Simulation summary

Ba3Cl2In2O5 (I4/mmm, tetragonal) was studied in DFT (r2SCAN), where its magnetic moment equals 0.0 μB/atom.
Within HSEsol, tetragonal thallium indium ditelluride is found to have a calculated least direct gap of 0.94 eV, a density of 7.47 g/cm³ and an energy above competing phases of -75 meV/atom.
ruthenium ditelluride (Pa-3, cubic) was studied in r2SCAN+rVV10, where its density equals 8.96 g/cm³, its energy above competing phases equals -411 meV/atom and its cohesive energy equals 4.31 eV/atom. As measured, RuTe2 (Pa-3) has a density of 9.066 g/cm³ (pyrite).
Within SCAN, cadmium telluride is found to have a volume of 34 Å³/atom. As measured, it has a volume of 34.01 Å³/atom (diffraction).
Within DFT (PBEsol), B3TaW (Cmcm, orthorhombic) is found to have a formation energy of -0.6 eV/atom.
β-cristobalite SiO2 (I-42d) (at 4 GPa) was studied in DFT (PBEsol), where its volume equals 13 Å³/atom. Experiment gives SiO2 (P3221) at ambient pressure a volume of 12.55 Å³/atom (diffraction).
Within DFT (r2SCAN), HfAs (Fm-3m) is found to have a magnetic moment of 0.0 μB/atom.
UNbO4Cl2 (P-1) was studied in r2SCAN+rVV10, where its density equals 4.99 g/cm³, its energy above competing phases equals 44 meV/atom and its cohesive energy equals 6.12 eV/atom.
Within DFT (r2SCAN), TiOF2 (P2/m) is found to have an electronic permittivity of 3.58, a lowest optical vibration of -107 cm⁻¹, a highest vibration at Γ, with the longitudinal shift of 1026 cm⁻¹, a largest principal refractive index of 2.19 and a largest principal Born charge of Ti of 9.16 e.
Within DFT (r2SCAN), CMoSiW (P3m1, trigonal) is found to have a resistivity at 300 K of 23 μΩ cm.
Within DFT (r2SCAN), AlFe3Ir4 (P-3m1, trigonal) is found to have a density of 14.93 g/cm³, an energy above competing phases of -1 meV/atom and a states at Fermi level of 0.24 per eV per atom.
Within DFT (r2SCAN), GeNiTa4 (I422, tetragonal) is found to have a states at Fermi level of 0.47 per eV per atom.
CdRb2SiTe4 (C2, monoclinic) was studied in r2SCAN+rVV10, where its formation energy equals -0.7 eV/atom.
Within DFT (r2SCAN), BiO6RuTc (P312, trigonal) is found to have a density of 7.24 g/cm³, an energy above competing phases of 46 meV/atom and a cohesive energy of 4.90 eV/atom.
Within PBE+D3, ordered CdS0.5Te0.5 (P-4m2, tetragonal) is found to have a lowest optical phonon at the zone centre (negative if imaginary) of 37.52 cm⁻¹.
potassium hexafluorovanadate(V) (R-3m, rhombohedral) was studied in PBE+U, where its volume equals 16 Å³/atom.
Within DFT (r2SCAN), Be3Te4Zn (P-4m2, tetragonal) is found to have an electronic permittivity of 7.12, a lowest optical vibration at Γ of 61 cm⁻¹, a highest vibration at Γ, with the longitudinal shift of 513 cm⁻¹ and a polar coupling factor 1/ε∞ − 1/ε0 of 0.0271.
Within DFT (PBEsol), ordered Ge0.25Si0.75O2 (P3, trigonal) is found to have a lattice constant a of 5.067 Å, a lattice constant c of 8.755 Å, a density of 2.430 g/cm³ and a mean distance to the nearest neighbour of 1.626 Å.
Within isotropic Eliashberg theory in PBEsol, MoCoP2 (P63/mmc) is found to have a superconducting temperature by isotropic Eliashberg theory of 1.4 K.
Al2LaO6Y (R32, rhombohedral) was studied in DFT (r2SCAN), where its magnetic moment equals 0.0 μB/atom.
AlAs4Ga2In (P-4m2, tetragonal) was studied in DFT (PBEsol), where its elastic constant C13 equals 49.49 GPa, its elastic constant C33 equals 100.5 GPa, its elastic constant C44 equals 47.09 GPa, its Poisson's ratio (Hill average) equals 0.265, its Vickers hardness (empirical estimate) equals 5.577 GPa and its longitudinal speed of sound in a polycrystal equals 4.803 km/s.
Within DFT (PBE), Fe2RuSi2 (C2/m, monoclinic) is found to have a density of 7.73 g/cm³, an energy above competing phases of 72 meV/atom, a cohesive energy of 5.55 eV/atom and a states at Fermi level of 0.30 per eV per atom.
the AsGa3PSb (100) surface (Imm2, orthorhombic) (4.1 Å thick) was studied in DFT (PBE), where its surface electron affinity equals 3.9 eV.
GaRu2Al (Fm-3m) (on the lattice of GaNi2Al) was studied in DFT (PBE), where its density of states within about 0.2 eV of the Fermi level equals 0.695 states/eV per atom and its mean Fermi velocity equals 5.712 10⁵ m/s.